According to DFT-r2SCAN, Lu6TcO12 in R-3 (temperature: 300) has a share of the heat-carrying phonons' scattering that is by four-phonon collisions at 300 K by the Boltzmann equation in r2SCAN of 22.1 % and a free path beyond which half of the heat is carried at 300 K by the Boltzmann equation in r2SCAN of 18.2 nm.
At the r²SCAN+rVV10 level, Ga2 Ge1 Te4 in I-42m, No. 121 shows an interband onset of 0.85 eV, a sunlight absorbed by an opaque piece of 64 %, a daylight through a 10 nm film of 43 %, a width of hyperbolic range of 0.00 eV and a mean interband ε2 from 800 to 2500 nm of 4.4.
According to PBEsol + SOC, Pt5 Sc1 Si1 in P4/mmm, No. 123 has a superconducting temperature at other mu star (0.10) of 0.00 K and a superconducting temperature at other mu star (0.16) of 0.00 K.
According to DFT-HSE06, MgZn3O4 in I-42m (+1% uniaxial strain along [100]) has a calculated band gap of 3.0 eV. Measurements on MgZn3O4 (alloy, P63mc) find a band gap of 3.83 eV (film, optical absorption).
At the DFT-r2SCAN level, Au2 Ba6 O1 Rh1 in P21/c, No. 14 shows a volume of 34 Å³ per atom.
According to DD-PBE0+SOC, Mg1 O6 V2 in C2/m, No. 12 has a calculated smallest direct gap of 5.206 eV.
According to DFT (LDA), InI in Fm-3m (on the lattice of InAt) has a calculated smallest direct gap of 1.363 eV.
At the r²SCAN+rVV10 level, an YCuS2 (101) (Pnma)/Na2S5 (001) (Pnma) stack shows a work of separation of 0.51 J/m², a shortest distance across of 2.27 Å and an interface dipole of 0.96 eV.
At the r²SCAN + SOC level, Mo1 O6 Rh2 in P42/mnm, No. 136 (remark: The undoped crystal's own electrons and holes change the coefficient by 10 μV/K or more up to 10²¹ per cm³ at 300 K, up to 10²¹ at 600 K and up to 10²¹ at 900 K, and the second set's often at heavier doping and lower temperature too. Those values, of which some even have their sign reversed, hang on the overlap, and on giving electrons and holes the same relaxation time. r2SCAN can close a real gap. HSE06 gives these bands a gap of 0.63 eV) shows a undoped Seebeck coefficient (300 K) of 29 μV/K, a undoped Seebeck coefficient (600 K) of -6 μV/K and a undoped Seebeck coefficient (900 K) of -31 μV/K.
At the r²SCAN+U+rVV10 level, I11 Mn2 Rb7 in Pc, No. 7 shows a density of 3.78 g/cm³ and an energy above competing phases of 25 meV/atom.
According to r²SCAN+U, Co1 O8 V3 in Iba2, No. 45 has an electrons per atom (filled shells, Co 3d) of 7.1, a band centre from the valence band top (filled shells, Co 3d) of -3.06 eV, an electrons per atom (filled shells, V 3d) of 2.9, a band centre from the valence band top (filled shells, V 3d) of -4.23 eV, an electrons per atom (filled shells, O 2p) of 4.8 and a band centre from the valence band top (filled shells, O 2p) of -3.80 eV.
At the DFT-HSE06 level, Pb1 Sb2 Te4 in R-3m, No. 166 shows a calculated band gap of 0.8 eV.
At the WC level, SrCr2C2 in I4/mmm shows a net magnetic moment of 0.0 μB per atom.
According to DFT-HSE06, C1 Hf2 N3 Ti2 in Cmmm, No. 65 has a density of states within about 0.2 eV of the Fermi level of 0.301 states/eV per atom.
At the r²SCAN + SOC level, CB electrons in Au2 Ba1 S1 Se3 Sn1 in P1, No. 1 (remark: The undoped crystal's own electrons and holes change the coefficient by 10 μV/K or more up to 10¹⁸ per cm³ at 900 K, and the second set's often at heavier doping and lower temperature too. Those values hang on the gap, and on giving electrons and holes the same relaxation time. r2SCAN usually makes a gap too narrow. HSE06 gives these bands a gap of 1.29 eV) shows a Seebeck coefficient at 600 K (doping 1e+18 per cm³) of -554 μV/K, a Seebeck coefficient at 600 K (doping 1e+19 per cm³) of -360 μV/K, a Seebeck coefficient at 600 K (doping 1e+20 per cm³) of -195 μV/K and a Seebeck coefficient at 600 K (doping 1e+21 per cm³) of -86 μV/K.
At the MACE-MPA-0 (machine-learned potential) level, Cr1 Cu1 Se2 in R3m, No. 160 (pressurized to 10 GPa) (remark: without LO-TO splitting) shows a highest zone-center phonon frequency of 293 cm⁻¹.
At the DFT-r2SCAN level, Cu2 Ir1 Zr1 in I4/mmm, No. 139 shows a volume of 15 Å³ per atom.
According to DFT-r2SCAN, Bi1 Li1 S1 Se1 in R3m, No. 160 has an electron mass (in the ab plane) of 0.19 m_e and an electron mass (along c) of 2.2 m_e.
According to DFT-PBEsol, Ba3 Bi2 Na3 P1 in P-62m, No. 189 has a formation energy of -0.8 eV per atom.
At the DFT-r2SCAN level, CoIrSi in P4/nmm shows a field gradient Vzz (Co) of 6.46 ×10²¹ V/m², a field gradient's asymmetry (Co) of 0.00, a quadrupole coupling size (Co) of 65.6 MHz, a highest NQR line (Co) of 14.1 MHz, a field gradient Vzz (Si) of -2.14 ×10²¹ V/m² and a field gradient's asymmetry (Si) of 0.00.
According to DFT-r2SCAN, In4 Pd1 in I4/mmm, No. 139 has a colour CIELAB (L*) of 91, a colour CIELAB (a*) of 0.00, a colour CIELAB (b*) of 1 and a colour CIELAB (C*) of 1.
At the SCAN+rVV10 level, S2 Se1 Sn4 Te1 in Pm, No. 6 shows a formation energy of -0.4 eV per atom.
According to DFT-HSE06, monoclinic penkvilksite (Na2TiSi4O11·2H2O) has a calculated band gap of 5.3 eV.
According to DFT-HSE06, a niobium-for-tungsten substitution in Ac1 O6 Tm1 W1 in P312, No. 149 (remark: 4f levels left out) has a transition level above valence band (+1/-1) of 1.17 eV and a transition level below conduction band (+1/-1) of 3.51 eV.
At the DFT-r2SCAN level, Ru1 Si2 Y2 in P4/mbm, No. 127 shows a permittivity at 633 nm (ε1) of 8.4 and a permittivity at 633 nm (ε2) of 14.
According to r²SCAN+rVV10 shifted to the HSE06 gap, C3H4KN7O in P21 has a refractive index at long wavelengths of 1.71, an electronic permittivity of 2.94, a refractive index at 589 nm of 1.74, a birefringence at long wavelengths of 0.375, a birefringence at 589 nm of 0.411 and a Abbe number of 33.
At the r²SCAN+rVV10 with HSE06 band edges level, P213 FeSi(110) on Cmc21 Rb2S3(100) shows a valence offset (film less substrate) of 0.268 eV and a conduction offset (film less substrate) of -0.671 eV.
According to DFT-r2SCAN, O3 Pm2 in P-3m1, No. 164 (at a temperature of 600 K) has a lattice thermal conductivity within one 100 nm grain (a) of 2.5 W/(m K), a lattice thermal conductivity within one 100 nm grain (b) of 2.5 W/(m K) and a lattice thermal conductivity within one 100 nm grain (c) of 2.2 W/(m K).
According to r²SCAN+U, olivine LiNiPO4 has an energy above hull of 0.0 meV/atom and a density of 3.88 g/cm³.
At the r²SCAN+rVV10 level, Ni1 Pt1 Sb4(110) surface in P2/m, No. 10 (t_film = 6.3 Å) shows a surface energy of 0.9 J/m².
According to DFT-r2SCAN, Ba1 Ca2 La1 Rh1 in P4/mmm, No. 123 has a magnetisation of 0.031 T and a spin polarisation at Fermi level of -27 %.
At the DFT-r2SCAN level, La1 Mg1 Si2 Zn2 in P-3m1, No. 164 shows a mean interband ε2 from 800 to 2500 nm of 21.